ZnInGaSe3Te in P1, -2.4% uniaxial strain along [100]
functional: HSE06
theoretical minimum direct energy gap: 1.938 eV
m_h* (harmonic average over directions): 0.325 m₀
elastic strain energy: 1.798 meV per atom
axial stress under uniaxial loading (tensile positive): -0.797 GPa

MgCdSSe in #156
functional: LDA
theoretical minimum direct energy gap: 1.111 eV

BaSrAuSb in F-43m
functional: LDA
theoretical minimum direct energy gap: 0.810 eV

AlB3N4 in #215, at 4 GPa
functional: AM05
theoretical minimum direct energy gap: 3.458 eV

Ba2HfGeO6 in #123
functional: optB86b-vdW
theoretical minimum direct energy gap: 1.722 eV

copper aluminum diselenide(101) surface in #84, 12.5 Å film
functional: HSE06
theoretical minimum direct energy gap: 3.521 eV
measured: bulk CuAlSe2 (chalcopyrite, I-42d): band gap 2.7 eV (298 K)

C6H10O3 in #145
functional: evGW@r2SCAN
theoretical minimum direct energy gap: 9.189 eV

FrScTe2 in P63/mmc
functional: r2SCANh
theoretical minimum direct energy gap: 2.060 eV

scandium thiophosphate in #2
functional: HSE06+D3
theoretical minimum direct energy gap: 3.040 eV
m_h* (harmonic average over directions): 1.308 m₀

InAlN2 in #160, +1.6% biaxial strain in the (10-10) plane, other dimensions held
functional: evGW0@r2SCAN
theoretical minimum direct energy gap: 1.688 eV
measured: Al0.5In0.5N (alloy, wurtzite, P63mc): optical gap 2.56 eV (film, sputtered on sapphire, degenerate n-type 10^20-10^21 cm-3, Burstein-Moss shifted)

18R-tin diselenide, at 2 GPa
functional: HSE06+D3(BJ)
theoretical minimum direct energy gap: 1.485 eV
measured: SnSe2 (P-3m1) at ambient pressure: smallest direct gap 1.62 eV (optical measurement)

chalcopyrite copper gallium telluride, +1.5% uniaxial strain along [001], other dimensions held
functional: RS-DDH
theoretical minimum direct energy gap: 0.972 eV
measured: unstrained CuGaTe2 (I-42d): band gap 1.24 eV (at about 300 K)

RbSnSb in #160
functional: HSE12
theoretical minimum direct energy gap: 0.952 eV

lead sulfide in #160
functional: HISS
theoretical minimum direct energy gap: 2.613 eV
m_h* (harmonic average over directions): 0.568 m₀
measured: PbS (Fm-3m): hole mass 0.1 m_e (approximate); PbS (rocksalt, Fm-3m): smallest direct gap 0.41 eV (300 K)

I2Br in #5, -0.5% uniaxial strain along [100]
functional: DD-r2SCANH
remark: doubtful: differences from other cells or methods may come from unequal k-meshes, smearings or other settings
theoretical minimum direct energy gap: 2.505 eV

Pb4CdSTe4 in #166
functional: mBEEF
theoretical minimum direct energy gap: 0.940 eV

SnGeO2 in P4mm, -1.5% biaxial strain in the (001) plane
functional: HSE12
theoretical minimum direct energy gap: 3.023 eV

MgHgS2 in #156, at 2 GPa
functional: SCAN
theoretical minimum direct energy gap: 1.140 eV

K2ZrH6 in #189
functional: DD-r2SCANH
theoretical minimum direct energy gap: 6.204 eV

B-Ta2O5 in C2/c, -4.5% uniaxial strain along [100], other dimensions held
functional: HSE06
theoretical minimum direct energy gap: 5.117 eV
elastic strain energy: 27.44 meV per atom
axial stress under uniaxial loading (tensile positive): -16.10 GPa
measured: unstrained Ta2O5 (Amm2): band gap 4.0 eV (powder, diffuse reflectance)

silica in #4, +1.5% shear strain between [100] and [010]
functional: DD-PBE0
theoretical minimum direct energy gap: 10.30 eV
measured: unstrained SiO2 (P42/mnm): optical gap 8.75 eV (single crystal, 290 K, optical absorption threshold)

C7H7NO2S4 in #14, at 3 GPa
functional: DD-RSH-CAM
theoretical minimum direct energy gap: 3.007 eV

ScSbF6 in #12
functional: HSE06
theoretical minimum direct energy gap: 5.755 eV

MgP2 in #33
functional: DSH
theoretical minimum direct energy gap: 2.546 eV

barium orthovanadate in #166, +2% biaxial strain in the (0001) plane, other dimensions held
functional: r2SCAN
theoretical minimum direct energy gap: 4.250 eV
measured: unstrained Ba3V2O8 (R-3m): band gap 3.8 eV (powder, diffuse reflectance)

Ge3Si in #156, +1% biaxial strain in the (0001) plane
functional: GFN1-xTB (tight binding)
theoretical minimum direct energy gap: 0.273 eV

CaMgCu2P2(11-20) surface in #164, 3.9 Å film
functional: HSE06
theoretical minimum direct energy gap: 0.966 eV

LaInSeS in #6, on the lattice of LaAlSeS
functional: r2SCAN
theoretical minimum direct energy gap: 1.398 eV

Y3TaO7 in #63
functional: TASK
theoretical minimum direct energy gap: 4.889 eV

Pb3Sn3S2Se4 in P-3m1
functional: optB88-vdW
remark: doubtful: the gap is so narrow that the bands may be crossed or inverted
theoretical minimum direct energy gap: 0.050 eV

Sr2CAs2BrI in Cm
functional: HISS+SOC
theoretical minimum direct energy gap: 1.977 eV

tungsten disulfide in #187, at 3 GPa
functional: mTASK
theoretical minimum direct energy gap: 2.249 eV
measured: WS2 (P63/mmc) at ambient pressure: smallest direct gap 1.98 eV (300 K, A exciton transition energy, exciton binding not added)